First-principles data

| Crystal | Space group | Case | measured | Functional | γel [mJ/(mol K²)] |
|---|---|---|---|---|---|
| Y4Co2Ni6SiGe7 | I-42m | - | - | PBEsol+DMFT | 46.10 |
| LaCoGe₃ | No. 107 | - | Sommerfeld coefficient 4.4 mJ/(mol K²) | PBEsol+DMFT | 4.740 |
| Pd₂Ni | No. 139 | [001] axis strained uniaxially by +3% | - | PBEsol+DMFT | 33.69 |
| Co₃Ni₄Pt | No. 10 | - | - | PBEsol+DMFT | 160.56 |
| MgNiP | No. 129 | - | - | PBEsol+DMFT | 4.488 |
| Ti₂MnPd₂CoAl₂ | No. 115 | - | - | PBEsol+DMFT | 15.632 |
| VMnCo₆ | No. 38 | - | - | PBEsol+DMFT | 41.448 |
| TiZrSn2Bi2 | P4mm | - | - | PBEsol+DMFT | 8.436 |
| TiNb₂N₃ | No. 186 | - | - | PBEsol+DMFT | 10.206 |
| Ti2Te3 | R-3 | - | - | PBEsol+DMFT | 13.440 |
| paramontroseite VO₂ | No. 62 | ε_biax = +2% in the (001) plane | - | PBEsol+DMFT | 28.887 |
| TaRuIrAl | No. 47 | - | - | PBEsol+DMFT | 4.432 |